DFT results

Crystal  Space group  System  Theory  Remark  Result  measured
rhombohedral YbRbS$_{2}$  R$\bar{3}$m, no. 166  -  r2SCAN+rVV10  -  energy above hull (E$_{hull}$) 1 meV per atom; cohesive energy (E$_{coh}$) 4.25 eV atom⁻¹; density of states at the Fermi level 0.45 per eV per atom; Sommerfeld constant without mass enhancement 4.24 mJ/(mol K²); density 5.09 g/cc; SOC-corrected formation energy -1.962 eV atom⁻¹  -
tetragonal MnLaNP  P4/nmm, no. 129  +3% biaxial strain in the (001) plane  PBEsol+DMFT  -  Sommerfeld coefficient γ 9.836 mJ/(mol K²)  -
orthorhombic ZnCoZr  Cmcm, no. 63  -  PBEsol+DMFT  -  Sommerfeld coefficient γ 5.196 mJ/(mol K²)  -
a-(ZrO$_{2}$)$_{0.72}$(ZnO)$_{0.28}$  -  -  r2SCAN+rVV10  a learned potential made the glass  S$_{vib}$(300 K) 2.38 k_B per atom; zero-point energy 65.6 meV per atom  -
AgGeSbO5  C2/c  -  r²SCAN  -  molar heat capacity at constant volume at 50 K 30.4 J/(mol K); molar heat capacity at constant volume at 100 K 69.6 J/(mol K); molar heat capacity at constant volume at 200 K 121.6 J/(mol K); molar heat capacity at constant volume at 298 K 150.4 J/(mol K); molar heat capacity at constant volume at 600 K 183.2 J/(mol K); molar heat capacity at constant volume at 1000 K 192.8 J/(mol K)  -
orthorhombic Au$_{2}$Mg$_{5}$Y  Immm, no. 71  -  r²SCAN  -  energy above hull (E$_{hull}$) 36 meV per atom; cohesive energy (E$_{coh}$) 2.90 eV atom⁻¹; density of states at the Fermi level 0.47 per eV per atom; Sommerfeld constant without mass enhancement 8.88 mJ/(mol K²); density 5.77 g/cc; SOC-corrected formation energy -0.478 eV atom⁻¹  -
tetragonal CrRe$_{4}$Si$_{3}$  I4/mcm, no. 140  -  PBEsol+DMFT  -  Sommerfeld coefficient γ 16.624 mJ/(mol K²)  -
antiperovskite PdMn$_{3}$N  Pm$\bar{3}$m, no. 221  -  r²SCAN  -  molar heat capacity at constant volume at 50 K 25.5 J/(mol K); molar heat capacity at constant volume at 100 K 63.0 J/(mol K); molar heat capacity at constant volume at 200 K 95.5 J/(mol K); molar heat capacity at constant volume at 298 K 108.5 J/(mol K); molar heat capacity at constant volume at 600 K 120.0 J/(mol K); molar heat capacity at constant volume at 1000 K 123.0 J/(mol K)  -
ZrV2WN2  Pmma  -  PBEsol+DMFT  -  Sommerfeld coefficient γ 7.362 mJ/(mol K²)  -
V8C7  P4332  -  r²SCAN  -  entropy of lattice vibrations at 50 K 3 J/(mol K); entropy of lattice vibrations at 100 K 26 J/(mol K); entropy of lattice vibrations at 200 K 110 J/(mol K); entropy of lattice vibrations at 298 K 196 J/(mol K); entropy of lattice vibrations at 600 K 406 J/(mol K); entropy of lattice vibrations at 1000 K 585 J/(mol K)  -
monoclinic Mn$_{6}$PdFe$_{2}$  C2/m, no. 12  -  PBEsol+DMFT  not the ground state  Sommerfeld coefficient γ 86.958 mJ/(mol K²)  -
Ti5B2Sb  I4/mcm  -  r²SCAN  -  energy above hull (E$_{hull}$) 72 meV per atom; cohesive energy (E$_{coh}$) 5.39 eV atom⁻¹; density of states at the Fermi level 0.87 per eV per atom; Sommerfeld constant without mass enhancement 16.40 mJ/(mol K²); density 5.44 g/cc; SOC-corrected formation energy -0.600 eV atom⁻¹  -
tetragonal AlPt$_{15}$Mn$_{4}$  P4/mmm, no. 123  -  r²SCAN  -  energy above hull (E$_{hull}$) 5 meV per atom; cohesive energy (E$_{coh}$) 5.64 eV atom⁻¹; density of states at the Fermi level 0.74 per eV per atom; Sommerfeld constant without mass enhancement 34.8 mJ/(mol K²); density 17.69 g/cc; SOC-corrected formation energy -0.530 eV atom⁻¹  -
ZrTi2N3  Immm  -  r²SCAN  -  energy above hull (E$_{hull}$) 61 meV per atom; cohesive energy (E$_{coh}$) 6.79 eV atom⁻¹; density of states at the Fermi level 0.40 per eV per atom; Sommerfeld constant without mass enhancement 5.70 mJ/(mol K²); density 6.08 g/cc  -
Sr3NF3  Pm-3m  -  r²SCAN  -  lowest ω$_{opt}$(Γ) (< 0 if imaginary) 90.12 cm-1; orientation-averaged linear thermal expansion coefficient α$_{L}$(300 K) 13.61 10⁻⁶/K; thermodynamic Grüneisen parameter γ$_{th}$ at room temperature 1.369; molar heat capacity at constant pressure and 300 K 162.75 J/(mol K); entropy at 298.15 K 215.53 J/(mol K)  -
monoclinic Pt$_{4}$La$_{2}$Ge$_{3}$P  Pm, no. 6  -  r²SCAN  -  energy above hull (E$_{hull}$) 31 meV per atom; cohesive energy (E$_{coh}$) 5.62 eV atom⁻¹; density of states at the Fermi level 0.50 per eV per atom; Sommerfeld constant without mass enhancement 11.7 mJ/(mol K²); density 11.38 g/cc; SOC-corrected formation energy -1.044 eV atom⁻¹  -
Ta  Im-3m  -  r²SCAN  -  entropy of lattice vibrations at 50 K 5.5 J/(mol K); entropy of lattice vibrations at 100 K 16.5 J/(mol K); entropy of lattice vibrations at 200 K 31.8 J/(mol K); entropy of lattice vibrations at 298 K 41.4 J/(mol K); entropy of lattice vibrations at 600 K 58.5 J/(mol K); entropy of lattice vibrations at 1000 K 71.2 J/(mol K)  standard entropy 41.5 J/(mol K) (298.15 K, evaluated compilation)
triclinic Au$_{2}$BaGeSe$_{3}$S  P1, no. 1  -  r2SCAN+rVV10  -  molar heat capacity at constant volume at 50 K 92.0 J/(mol K); molar heat capacity at constant volume at 100 K 142.4 J/(mol K); molar heat capacity at constant volume at 200 K 179.2 J/(mol K); molar heat capacity at constant volume at 298 K 189.6 J/(mol K); molar heat capacity at constant volume at 600 K 196.8 J/(mol K); molar heat capacity at constant volume at 1000 K 198.4 J/(mol K)  -
Sr2ZnAl2  Immm  -  r²SCAN  -  energy above hull (E$_{hull}$) 71 meV per atom; cohesive energy (E$_{coh}$) 2.66 eV atom⁻¹; density of states at the Fermi level 0.46 per eV per atom; Sommerfeld constant without mass enhancement 5.45 mJ/(mol K²); density 3.62 g/cc  -
trigonal Cu$_{2}$PbSrO$_{2}$Se$_{2}$  P3m1, no. 156  on the lattice of SrPbCu2O2S2  PBEsol+DMFT  -  Sommerfeld coefficient γ 10.808 mJ/(mol K²)  -
orthorhombic Ga$_{2}$AuMg  Cmcm, no. 63  -  r²SCAN  -  energy above hull (E$_{hull}$) 20 meV per atom; cohesive energy (E$_{coh}$) 3.02 eV atom⁻¹; density of states at the Fermi level 0.28 per eV per atom; Sommerfeld constant without mass enhancement 2.60 mJ/(mol K²); density 8.36 g/cc; SOC-corrected formation energy -0.335 eV atom⁻¹  -
orthorhombic NiCo$_{3}$Y$_{3}$  Cmcm, no. 63  -  r²SCAN  -  energy above hull (E$_{hull}$) 66 meV per atom; cohesive energy (E$_{coh}$) 4.59 eV atom⁻¹; density of states at the Fermi level 0.69 per eV per atom; Sommerfeld constant without mass enhancement 11.34 mJ/(mol K²); density 6.44 g/cc  -
trigonal Os$_{2}$NiNa$_{3}$O$_{9}$  P$\bar{3}$m1, no. 164  -  r2SCAN+U  -  energy above hull (E$_{hull}$) 48 meV per atom; density of states at the Fermi level 0.18 per eV per atom; Sommerfeld constant without mass enhancement 6.1 mJ/(mol K²); density 6.37 g/cc; SOC-corrected formation energy -1.453 eV atom⁻¹  -
RhZnSb  F-43m  -  PBEsol+DMFT  -  Sommerfeld coefficient γ 3.783 mJ/(mol K²)  -